Simulation summary

According to PBEsol, L10 TiRh (+2% (001) biaxial strain) has an atomic volume of 15 Å3/atom. Measurements on unstrained TiRh (P4/mmm) find a volume of 14.60 Å³/atom (diffraction).
At the r²SCAN level, the (100) surface of Mn3CoB4 in Pm (ending in CoB over MnB) shows an electron work function of 4.9 eV.
According to r²SCAN, RaIn4Se7 in C2/c, monoclinic has an atomic volume of 34 Å3/atom.
At the r²SCAN+U level, Sr3Cr2HfO9 in C2, monoclinic shows a b-axis hole mass mh,b of 1.8 m₀ and a hole effective mass at 14° from [10−1] of 9.7 m₀.
According to r²SCAN with HSE06 band edges, the interface between crystalline V3NbC4 and hafnium oxide, with 2 interfacial O atoms per nm² (remark: a learned potential made the glass; doubtful) has a hole Schottky barrier of 3.117 eV.
According to r²SCAN, RaPtH6 in R-3m, rhombohedral has an average Ra Bader charge of 1.62 e, an average Pt Bader charge of 0.08 e and an average H Bader charge of -0.28 e.
At the r²SCAN with HSE06 band edges level, a vacancy on the Mo sublattice (V_{Mo}) in Sr2CaMoO6 in P21/c, monoclinic (in the growth regime where the defect forms most readily) shows an energy of formation for net charge +4 with the electron chemical potential at the VBM of 1.29 eV, an energy of formation for net charge +3 with the electron chemical potential at the VBM of 1.85 eV, an energy of formation for net charge +2 with the electron chemical potential at the VBM of 3.13 eV, an energy of formation for net charge +1 with the electron chemical potential at the VBM of 5.38 eV, an energy of formation for net charge 0 with the electron chemical potential at the VBM of 7.19 eV and an energy of formation for net charge -1 with the electron chemical potential at the VBM of 9.37 eV.
At the PET-OMAD-S (machine-learned potential) level, Li2Au2SeS in C2/m, monoclinic (superlattice, 2/2 stacking) shows a bulk modulus B0 of 27 GPa.
At the r²SCAN level, NaBeAs in P63/mmc, hexagonal shows an effective mass of electrons of 0.57 m₀.
At the r²SCAN level, LiSnF5 in C2/c, monoclinic shows a magnetic moment per atom of 0.0 μB per atom.
According to r²SCAN+rVV10, C13H20BrNO2 in P-1, triclinic has an average C Bader charge of 0.17 e, an average H Bader charge of 0.10 e, an average O Bader charge of -1.18 e, an average N Bader charge of -1.02 e and an average Br Bader charge of -0.75 e.
At the r²SCAN+rVV10 level, P6/mmm tantalum diboride (10-11) on top of Fm-3m calcium fluoride (110) shows a minimum atom–atom distance between film and substrate of 2.14 Å and a dipole potential step across the interface of 2.23 eV.
At the r²SCAN level, V4Cr5Al in P4/mmm, tetragonal shows an occupation n_3d per V atom of 3.9, a V 3d-band center vs. EF (occupied states) of -1.51 eV, an occupation n_3d per Cr atom of 5.2, a Cr 3d-band center vs. EF (occupied states) of -1.64 eV, an occupation n_3p per Al atom of 2.4 and an Al 3p-band center vs. EF (occupied states) of -3.10 eV.
According to r²SCAN, GdMnFeO5 in Pbam, orthorhombic has a theoretical band gap of 0.8 eV.
At the r²SCAN level, NiPS in P213, cubic shows an average spin moment per Ni atom including induced moments of 0.55 μB.
At the r²SCAN level, SrCu2Si in R-3m, rhombohedral shows an optical reflectivity R at 450 nm of 30 %, an optical reflectivity R at 550 nm of 61 %, an optical reflectivity R at 633 nm of 63 % and an optical reflectivity R at 650 nm of 62 %.
According to HSE06 + spin-orbit coupling, ZnWN2 in P63mc, hexagonal has a S_undoped(300 K) with DOS scattering of 267 μV/K, a S_undoped(600 K) with DOS scattering of 193 μV/K and a S_undoped(900 K) with DOS scattering of 155 μV/K.
At the r²SCAN+U level, In2UCl6 in P21/c, monoclinic shows an effective DOS Nv (T = 300 K) of 6.6e+20 per cm³, a VB1–VB2 splitting in the spin channel of the VBM of 0.00 eV and an absolute VBM↑–VBM↓ separation of 0.19 eV.
At the r²SCAN level, Mg4RhPdSi2 in P-6m2 shows an occupation n_4d per Rh atom of 8.7, a Rh 4d-band center vs. EF (occupied states) of -3.09 eV, an occupation n_4d per Pd atom of 9.4, a Pd 4d-band center vs. EF (occupied states) of -4.45 eV, an occupation n_3p per Si atom of 3.6 and a Si 3p-band center vs. EF (occupied states) of -3.47 eV.
At the MACE-MPA-0 (machine-learned potential) level, MgLu3N in Pm-3m, cubic shows a frequency of the lowest Γ-point optical mode (negative values denote imaginary frequencies) of 80.99 cm^-1.
According to r²SCAN, Ag migration by the interstitial mechanism in Sc2O3 in Ia-3 (bixbyite, charge +1) has a migration barrier in all three dimensions of 1.29 eV.
According to r²SCAN, beta-K2SO4-type Cs2SeO4 in Pnma has a phonon contribution to the Helmholtz free energy (T = 50 K) of 53 meV atom⁻¹, a phonon contribution to the Helmholtz free energy (T = 100 K) of 47 meV atom⁻¹, a phonon contribution to the Helmholtz free energy (T = 200 K) of 25 meV atom⁻¹, a phonon contribution to the Helmholtz free energy (T = 298 K) of -5 meV atom⁻¹, a phonon contribution to the Helmholtz free energy (T = 600 K) of -137 meV atom⁻¹ and a phonon contribution to the Helmholtz free energy (T = 1000 K) of -367 meV atom⁻¹.
According to r²SCAN, a (0001) slab of PrVGe3 in P63/mmc, hexagonal (terminated by a half layer of V over PrGe3) has an electron work function of 3.7 eV.
At the r²SCAN level, Rb2NaCoH6 in Fm-3m, cubic shows an effective mass of electrons of 0.82 m₀.
According to r²SCAN+U, Cs2Co3RhF12 in C2/m, monoclinic has a Co 3d contribution to N(EF) in states per eV per Co atom of 2.00, a Rh 4d contribution to N(EF) in states per eV per Rh atom of 0.66 and a F 2p contribution to N(EF) in states per eV per F atom of 0.12.
At the r²SCAN+rVV10 level, Na(NO3)2(O2) in P-1, triclinic shows an atomic volume of 12 Å3/atom.
At the r²SCAN+rVV10 level, C9H11BBrF4FeO2Sb in P-1 shows an average Br Bader charge of -0.49 e and an average F Bader charge of -0.87 e.
At the r²SCAN+rVV10 level, elpasolite Cs2LiLaCl6 in Fm-3m shows a formation energy from the elements of -2.5 eV atom⁻¹.
According to r²SCAN + spin-orbit coupling, electrons in ReP3 in Pnma (remark: The undoped crystal's own electrons and holes change the coefficient by 10 μV/K or more up to 10¹⁹ per cm³ at 300 K, up to 10²⁰ at 600 K and up to 10²⁰ at 900 K, and the second set's often at heavier doping and lower temperature too. Those values hang on the gap, and on giving electrons and holes the same relaxation time. r2SCAN usually makes a gap too narrow) has a Seebeck coefficient S at T = 900 K and doping concentration 1e+18 cm⁻³ of -53 μV/K, a Seebeck coefficient S at T = 900 K and doping concentration 1e+19 cm⁻³ of -66 μV/K, a Seebeck coefficient S at T = 900 K and doping concentration 1e+20 cm⁻³ of -174 μV/K and a Seebeck coefficient S at T = 900 K and doping concentration 1e+21 cm⁻³ of -179 μV/K.
At the r²SCAN+rVV10 shifted to the HSE06 gap level, CH3CsN2O in P212121 shows an a-axis refractive index at 589 nm of 1.66, a refractive index nb at 589 nm of 1.66 and a nc(589 nm) of 1.70.
According to r²SCAN, Sr3Sn4 in Immm has an ε2^inter(3 eV) of 13 and an ε2^inter(5 eV) of 5.3.
According to r²SCAN, RhPdAgIn in F-43m has a DOS at EF of 0.19 per eV per atom.